First-principles data

r2SCAN run on Cd3ZnTe4 [I-42m] (remark: signs depend on the cell's orientation) finished: second-harmonic coefficient (d14) = -65.0 pm/V
LDA run on AgAlS2 [P3m1], +1% biaxial strain in the (10-10) plane finished: volume = 18 Å³ per atom [expt.: unstrained AgAlS2 (P3m1): volume = 18.14 Å³/atom (diffraction)]
r2SCAN run on UMn2 [Fd-3m] (remark: metallic, and in good metals electrons carry most of the heat) finished: bulk over shear modulus = 1.03, longitudinal sound speed = 3.63 km/s, transverse sound speed = 2.36 km/s, mean sound speed = 2.59 km/s, Debye temperature = 304 K, minimum lattice thermal conductivity = 0.72 W/(m K)
r2SCAN run on C [Fd-3m], H–Be defect pair (H_i–Be_C) finished: binding energy (positive if they attract) (Be_C(-1) + H_i(+1) → Be_C–H_i(0)) = 3.67 eV, binding energy (positive if they attract) (Be_C(-1) + H_i(0) → Be_C–H_i(-1)) = 4.20 eV
r2SCAN run on Ba2SeH2 [I4/mmm], +0.5% biaxial strain in the (100) plane finished: theoretical band gap = 2.5 eV
r2SCAN run on Zr3Ni2IrAl3 [P-62m] finished: mean Bader charge (Zr) = 1.54 e, mean Bader charge (Ni) = -2.30 e, mean Bader charge (Ir) = -3.94 e, mean Bader charge (Al) = 1.31 e
HSE06 run on U(PO4)Cl [Cmcm] finished: sizes of the largest moments within atomic spheres (U) = 1.68 μB
r2SCAN run on ZrAgSn [I4/mmm] finished: volume = 21 Å³ per atom